Simulation summary

* Sr₂BiSbO₆ (C2/m): BLYP (remark: doubtful: it includes the strain energy of another functional's geometry) E_form -1.99 eV atom⁻¹
* BaSrCr2O8 (R-3): HSE06 ion-clamped dielectric constant 3.18, optical refractive index 1.78, birefringence 0.068, reflectance in the transparent region below the gap 0.079, electronic contribution to the polarizability 18.4 Å³ per formula unit
* Th₃Ni₄Ge₄ (Immm): the Boltzmann equation for a metal (r2SCAN, scaled by Ziman's formula, with PBEsol's spin-orbit correction) electrical resistivity due to phonon scattering at 77 K in the Ziman approximation, using r2SCAN with any correction for spin-orbit interaction 15.87 μΩ·cm
* GaAs(100)/SrO(100): r2SCAN+rVV10 with HSE06 band edges valence band offset of the film with respect to the substrate 2.98 eV, conduction band offset of the film with respect to the substrate -0.488 eV
* CsAt2 (I4/mmm): r2SCAN shifted to the HSE06 gap with spin–orbit coupling direct absorption edge (α = 10 μm⁻¹) 1.44 eV, maximum theoretical PV efficiency for a 0.5-micrometer-thick absorber (direct absorption only) 32.5 %
* SbOCl (P4/nmm): PBEsol cell volume per atom 17.6 Å³/atom [observed: SbOCl (P21/c): volume 22.66 Å³/atom (diffraction)]
* Na₄PdPtO₄ (Pmmm), temperature: 300: Boltzmann equation in PET-MAD, on a structure that the potential relaxed and DFT didn't off-diagonal share of the lattice thermal conductivity at 300 K in an MLIP-based BTE calculation 1.47 %, fraction of the scattering of heat-carrying phonons arising from four-phonon (4ph) processes at 300 K in a Boltzmann transport calculation with a machine learning interatomic potential (MLIP) 12.4 %, phonon mean free path at which the normalized cumulative κ_L reaches 0.5 (BTE with an MLFF, T = 300 K) 31.4 nm, lattice thermal conductivity κ_a at 300 K (Boltzmann transport, ML potential) 8.35 W/m·K, κ_lat along the b axis at 300 K from the phonon Boltzmann equation with a machine-learned potential 34.41 W/m·K, phonon thermal conductivity along the c axis at 300 K from the BTE with an ML potential 3.82 W/m·K
* PdAu₃Bi₄ (Pmm2): r2SCAN Bader partial charge averaged over Pd sites -0.41 e, Bader partial charge averaged over Au sites -0.58 e, Bader partial charge averaged over Bi sites 0.54 e
* Rb₃Y₂ScO₆ (C2/m): r2SCAN energy above the convex hull 13 meV/atom, E_coh 5.57 eV atom⁻¹, volumetric mass density 4.90 g/cm3
* HgTe (P3221), La on Hg's site: r2SCAN+rVV10 with HSE06 band edges (remark: further charges may be stable) charge-state transition level (+1/-1) referenced to the VBM 0.90 eV, charge-state transition level (+1/-1) under the CBM 0.05 eV
* Cd₃Zn₂TeSe₄(152) surface (Imm2), top layer Cd₂Se, then CdZn₂TeSe₃, from the bulk band edges: r2SCAN+rVV10 surface ionization potential (IP) 5.35 eV
* Cs4AuSb (C2/c): r2SCAN shortest Au–Au distance 3.51 Å, Cs–Au nearest-neighbor distance 3.63 Å, Cs–Sb nearest-neighbor distance 3.87 Å